Computed values

Formula	Symmetry	System	Functional	Result	experiment
Sc2MoC2N	P63/mmc, #194	at: M	PBEsol, harmonic, at constant volume	constant-volume heat capacity at 298 K (PBEsol, harmonic approximation) 109.8 J/(mol K)	-
Sc2ON	R-3m, #166	element: Sc	PBEsol, harmonic, at constant volume	constant-volume heat capacity at 298 K (PBEsol, harmonic approximation) 77.2 J/(mol K)	-
titanium niobium carbide (TiNb3C4)	Pm-3m, #221	-	DFT (PBEsol)	direction-averaged CLTE at 300 K 5.303 ×10⁻⁶ K⁻¹; mode-averaged Grüneisen parameter at T = 300 K 1.762; heat capacity at constant pressure (300 K) 146.40 J/(mol K); entropy at 298.15 K 124.72 J/(mol K)	-
AlBP2	P-4m2	-	PET-OMAD-S (machine-learned potential)	lowest Γ-point phonon frequency excluding acoustic modes (imaginary reported as negative) 168.3 cm^-1; direction-averaged CLTE at 300 K 4.055 ×10⁻⁶ K⁻¹; linear thermal expansion coefficient perpendicular to the c axis at 300 K 8.205 ×10⁻⁶ K⁻¹; α_c at 300 K -4.244 ×10⁻⁶ K⁻¹; mode-averaged Grüneisen parameter at T = 300 K 0.680; heat capacity at constant pressure (300 K) 74.80 J/(mol K)	-
cesium uranate (Cs2UO4)	I4/mmm, #139	-	r2SCAN, harmonic	ratio of upper to lower edge energy of the lowest-energy phonon gap with the r2SCAN meta-GGA (taken as 1 if gapless) 1.1; zero-point vibrational energy (ZPVE) from the r2SCAN meta-GGA 43.5 meV/atom; harmonic vibrational entropy at 298 K from r2SCAN 222.6 J/(mol K); harmonic phonon specific heat C_ph at 298 K using the r2SCAN functional 151.9 J/(mol K)	standard entropy = 219.7 J/(mol K) (298.15 K, low-temperature calorimetry), heat capacity = 152.7 J/(mol K) (298.15 K, calorimetry)
Li3Ni5FeO9	Imm2	-	r2SCAN+U, harmonic, at constant volume	phonon heat capacity at 298 K in the harmonic approximation (r2SCAN+U) 360 J/(mol K)	-
PdS	P42/mmc	-	PET-OMAD-S (machine-learned potential)	lowest Γ-point phonon frequency excluding acoustic modes (imaginary reported as negative) 120.4 cm^-1; direction-averaged CLTE at 300 K 8.726 ×10⁻⁶ K⁻¹; linear thermal expansion coefficient perpendicular to the c axis at 300 K 15.28 ×10⁻⁶ K⁻¹; α_c at 300 K -4.390 ×10⁻⁶ K⁻¹; mode-averaged Grüneisen parameter at T = 300 K 1.198; heat capacity at constant pressure (300 K) 44.36 J/(mol K)	PdS (P42/m): heat capacity = 10.374 cal/(mol K) (298 K)
chromium (Cr)	Im-3m, #229	-	PET-OMAD-S (machine-learned potential)	direction-averaged CLTE at 300 K 8.617 ×10⁻⁶ K⁻¹; mode-averaged Grüneisen parameter at T = 300 K 1.925; heat capacity at constant pressure (300 K) 22.49 J/(mol K); entropy at 298.15 K 23.02 J/(mol K)	linear thermal expansion coefficient = 6.2 10⁻⁶/K (298 K, wrought), Grüneisen parameter = 1.5 (bcc), heat capacity = 23.3 J/(mol K) (bcc, 293 K), standard entropy = 23.77 J/(mol K)
Tc-Al compound Tc4Al11	P-1, #2	-	PET-MAD, by thermodynamic integration	T_m (universal MLIP) 2028 K; ΔH_fus (uMLIP) 430 kJ/mol; relative volume change upon melting from a universal machine-learning interatomic potential 6.4 %	-
Ti-Rh compound Ti2Rh	I4/mmm, #139	-	PBEsol with the coupling to phonons	Sommerfeld constant γ 3.43 mJ/(mol K²)	Ti2Rh (phase not stated): Sommerfeld coefficient = 4.74 mJ/(mol K²) (low-temperature specific heat)
magnesium scandium chloride (Mg2ScCl7)	C2/m, #12	-	PET-MAD corrected by r2SCAN+rVV10, by thermodynamic integration	melting temperature 859 K; ΔH_fus (DFT-corrected potential) 107 kJ/mol; volume change on fusion from a machine-learning potential with DFT corrections 16.3 %	-
cerium cobalt boride (CeCo2B6)	Immm, #71	-	a learned potential, quasi-harmonic to first order, at constant pressure, on a structure that the potential relaxed and DFT didn't	MLIP-predicted specific heat at constant pressure at 300 K 151.2 J/(mol K)	-